PBEsol+DMFT predicts that Mn2Ag2AsS6 in C2/c (remark: doubtful: the cells may differ in a second way, such as a distortion that only some of them made, so their differences needn't come from the stated change) has a largest long-lived d-shell local moment in the paramagnetic state of 2.448 Bohr magnetons and a maximum short-time (τ = 0) d-shell moment of 2.826 Bohr magnetons.
PBEsol gives HfV3C4 in Pmm2 (remark: without LO-TO splitting) a top zone-centre optical mode of 715 cm-1.
r²SCAN+rVV10 predicts that C18H42O2OsP2 in P-1 has a minimum hydrogen–carbon bond distance d_min of 1.09 angstrom, a minimum osmium–oxygen bond distance d_min of 1.74 angstrom and a minimum carbon–phosphorus bond distance d_min of 1.85 angstrom.
PBEsol gives neutral interstitial O (O_{i}) in CdGa4O7 in C2/c (24-atom supercell, referenced to the pure elements) an E_form of 1.62 eV.
r²SCAN gives La3Ni2IrZn3 in P-62m a calculated electronic band gap of 0.00 eV.
r²SCAN gives Y4PdPSe2 in P2/m a Fermi-level DOS projected onto Y 4d orbitals (per eV per Y atom) of 0.82, a Fermi-level DOS projected onto Pd 4d orbitals (per eV per Pd atom) of 0.12, a Fermi-level DOS projected onto P 3p orbitals (per eV per P atom) of 0.079 and a Fermi-level DOS projected onto Se 4p orbitals (per eV per Se atom) of 0.053.
r²SCAN+DMFT at 600 K with a fixed double counting predicts that orthorhombic ErNiO3 (double counting: fixed, bands: r2scan, kelvin: 600) (remark: 4f levels left out) has a proportion of states on the magnetic ions at the poorer edge of the DMFT band gap, defined as 0 if the gap is absent or set by a broad band of 15 %.
Experimentally, unstrained AgInO2 (3-layer polytype, R-3m) has a highest zone-centre phonon of 614 cm⁻¹ (powder, Raman). PET-OMat-S (machine-learned potential) predicts that 3R-AgInO2 ([1-100] axis strained uniaxially by -2.4%) (remark: without LO-TO splitting) has a top zone-centre optical mode of 566 cm-1.